Pt3Ag4 in C2/m was studied in r2SCAN meta-GGA, where its E above hull equals 30 meV per atom, its cohesive energy equals 4.12 eV per atom, its DOS(EF) equals 0.41 per eV per atom, its Sommerfeld constant without mass enhancement equals 6.79 mJ/(mol K²), its mass density equals 14.82 g/cm3 and its ΔEf with SOC equals -0.028 eV per atom. Ni2Sn3 in P6_3/mmc was studied in r2SCAN meta-GGA, where its lowest optical phonon frequency at Γ (imaginary shown as negative) equals 64.85 cm^-1, its αV/3 (300 K) equals 13.03 ×10⁻⁶ K⁻¹, its Grüneisen parameter at 300 K equals 1.954, its Cp (300 K) equals 123.40 J/(mol K) and its absolute entropy at 298.15 K equals 186.40 J/(mol K). Ba2AuZrTe5 in Cmc2_1 was studied in r2SCAN+rVV10, where its E above hull equals 53 meV per atom, its cohesive energy equals 4.23 eV per atom, its DOS(EF) equals 0.39 per eV per atom, its Sommerfeld constant without mass enhancement equals 8.19 mJ/(mol K²), its mass density equals 6.71 g/cm3 and its ΔEf with SOC equals -1.259 eV per atom. Within r2SCAN meta-GGA, ZrTiSi2 in P21/m is found to have an E above hull of 38 meV per atom, a cohesive energy of 5.78 eV per atom, a DOS(EF) of 0.24 per eV per atom, a Sommerfeld constant without mass enhancement of 2.28 mJ/(mol K²) and a mass density of 4.98 g/cm3. Sc3CoAl in C2/m was studied in r2SCAN meta-GGA, where its E above hull equals 87 meV per atom, its cohesive energy equals 4.35 eV per atom, its DOS(EF) equals 0.74 per eV per atom, its Sommerfeld constant without mass enhancement equals 8.65 mJ/(mol K²) and its mass density equals 3.84 g/cm3. Within r2SCAN+rVV10, Ba2RhAuAs2 in P-6m2 is found to have an E above hull of 93 meV per atom, a cohesive energy of 4.33 eV per atom, a DOS(EF) of 0.44 per eV per atom, a Sommerfeld constant without mass enhancement of 6.24 mJ/(mol K²), a mass density of 7.69 g/cm3 and a ΔEf with SOC of -0.963 eV per atom. Within r2SCAN meta-GGA, SrLaNi2 in Amm2 is found to have an E above hull of 115 meV per atom, a cohesive energy of 3.85 eV per atom, a DOS(EF) of 0.87 per eV per atom, a Sommerfeld constant without mass enhancement of 8.20 mJ/(mol K²) and a mass density of 5.68 g/cm3. Within r2SCAN meta-GGA, CaCu4Al2 in I4/mmm is found to have an E above hull of 30 meV per atom, a cohesive energy of 3.80 eV per atom, a DOS(EF) of 0.30 per eV per atom, a Sommerfeld constant without mass enhancement of 4.90 mJ/(mol K²) and a mass density of 5.55 g/cm3. Cr3C2 in Cmcm was studied in PBEsol+DMFT, where its electronic heat capacity coefficient equals 9.870 mJ/(mol K²). amorphous Al2O3-ZrO2-La2O3-TiO2 (molar ratio 43.8:26.6:12.5:17.2) was studied in r2SCAN+rVV10 (remark: a learned potential made the glass), where its lattice vibrational entropy at 300 K equals 1.98 k_B per atom and its zero-point energy (ZPE) equals 79.0 meV per atom. Ca3Ni4In7 in C2/m was studied in r2SCAN meta-GGA, where its E above hull equals 80 meV per atom, its cohesive energy equals 3.31 eV per atom, its DOS(EF) equals 0.48 per eV per atom, its Sommerfeld constant without mass enhancement equals 16.0 mJ/(mol K²) and its mass density equals 6.62 g/cm3. Within r2SCAN meta-GGA, YNi2Si in P6_3/mmc is found to have an E above hull of 0.0 meV per atom, a cohesive energy of 5.24 eV per atom, a DOS(EF) of 0.59 per eV per atom, a Sommerfeld constant without mass enhancement of 5.56 mJ/(mol K²) and a mass density of 6.18 g/cm3. Mg2STe in R3m was studied in DFT (PBEsol), where its lowest optical phonon frequency at Γ (imaginary shown as negative) equals 57.29 cm^-1, its αV/3 (300 K) equals 5.919 ×10⁻⁶ K⁻¹, its Grüneisen parameter at 300 K equals 0.567, its Cp (300 K) equals 91.72 J/(mol K) and its absolute entropy at 298.15 K equals 129.20 J/(mol K). V6CuAl5 in Immm was studied in r2SCAN meta-GGA, where its E above hull equals 0.0 meV per atom, its cohesive energy equals 4.48 eV per atom, its DOS(EF) equals 0.27 per eV per atom, its Sommerfeld constant without mass enhancement equals 7.6 mJ/(mol K²) and its mass density equals 4.88 g/cm3. Sr3NiPtO6 in R-3c was studied in r2SCAN+U, where its volume V at T = 300 K equals 13.71 Å³ per atom, its ρ(300 K) equals 6.74 g/cm3, its static-lattice bulk modulus equals 121 GPa, its bulk modulus B at 0 K equals 118 GPa, its bulk modulus B at 300 K equals 114 GPa and its Cp at 300 K equals 233 J/(mol K). AuAg in R-3m was studied in r2SCAN meta-GGA, where its lowest optical phonon frequency at Γ (imaginary shown as negative) equals 70.34 cm^-1, its αV/3 (300 K) equals 18.26 ×10⁻⁶ K⁻¹, its linear thermal expansion coefficient perpendicular to the c axis at 300 K equals 20.29 ×10⁻⁶ K⁻¹, its linear expansion coefficient α∥c at 300 K equals 14.20 ×10⁻⁶ K⁻¹, its Grüneisen parameter at 300 K equals 2.996 and its Cp (300 K) equals 51.66 J/(mol K). When Au0.5Ag0.5 (alloy, Fm-3m) is measured, the linear thermal expansion coefficient is 16.4 10⁻⁶/K (273 to 373 K, weighing in water at several temperatures). Within r2SCAN meta-GGA, Sc2Co3Si in P6_3/mmc is found to have an E above hull of 15 meV per atom, a cohesive energy of 5.00 eV per atom, a DOS(EF) of 0.68 per eV per atom, a Sommerfeld constant without mass enhancement of 9.66 mJ/(mol K²) and a mass density of 5.90 g/cm3. BaPt2SnSb in P4/nmm was studied in r2SCAN meta-GGA, where its E above hull equals 13 meV per atom, its cohesive energy equals 4.73 eV per atom, its DOS(EF) equals 0.46 per eV per atom, its Sommerfeld constant without mass enhancement equals 5.50 mJ/(mol K²), its mass density equals 10.56 g/cm3 and its ΔEf with SOC equals -0.855 eV per atom. Within r2SCAN meta-GGA, BaCu2F7 in C2/c is found to have an isochoric heat capacity CV at T = 50 K of 45 J/(mol K), an isochoric heat capacity CV at T = 100 K of 112 J/(mol K), an isochoric heat capacity CV at T = 200 K of 187 J/(mol K), an isochoric heat capacity CV at T = 298 K of 216 J/(mol K), an isochoric heat capacity CV at T = 600 K of 240 J/(mol K) and an isochoric heat capacity CV at T = 1000 K of 246 J/(mol K). Within r2SCAN meta-GGA, MgGaF5 in C222_1 is found to have a S_vib at 50 K of 6.3 J/(mol K), a S_vib at 100 K of 30.1 J/(mol K), a S_vib at 200 K of 88.9 J/(mol K), a S_vib at 298 K of 140.0 J/(mol K), a S_vib at 600 K of 248.5 J/(mol K) and a S_vib at 1000 K of 334.6 J/(mol K). Pd3AgS in Pma2 was studied in r2SCAN meta-GGA, where its E above hull equals 65 meV per atom, its cohesive energy equals 3.80 eV per atom, its DOS(EF) equals 0.47 per eV per atom, its Sommerfeld constant without mass enhancement equals 5.55 mJ/(mol K²) and its mass density equals 8.71 g/cm3. Within r2SCAN meta-GGA, KLiSi2O5 in P2_1 is found to have an isochoric heat capacity CV at T = 50 K of 27.0 J/(mol K), an isochoric heat capacity CV at T = 100 K of 62.1 J/(mol K), an isochoric heat capacity CV at T = 200 K of 114.3 J/(mol K), an isochoric heat capacity CV at T = 298 K of 147.6 J/(mol K), an isochoric heat capacity CV at T = 600 K of 195.3 J/(mol K) and an isochoric heat capacity CV at T = 1000 K of 212.4 J/(mol K). Ni6S5 in Cmc21 was studied in r2SCAN meta-GGA, where its E above hull equals 64 meV per atom, its cohesive energy equals 4.28 eV per atom, its DOS(EF) equals 0.48 per eV per atom, its Sommerfeld constant without mass enhancement equals 12.4 mJ/(mol K²) and its mass density equals 5.48 g/cm3. Within r2SCAN meta-GGA, Ti4AgC3 in P6_3/mmc is found to have an E above hull of 47 meV per atom, a cohesive energy of 6.34 eV per atom, a DOS(EF) of 0.44 per eV per atom, a Sommerfeld constant without mass enhancement of 8.32 mJ/(mol K²) and a mass density of 5.71 g/cm3.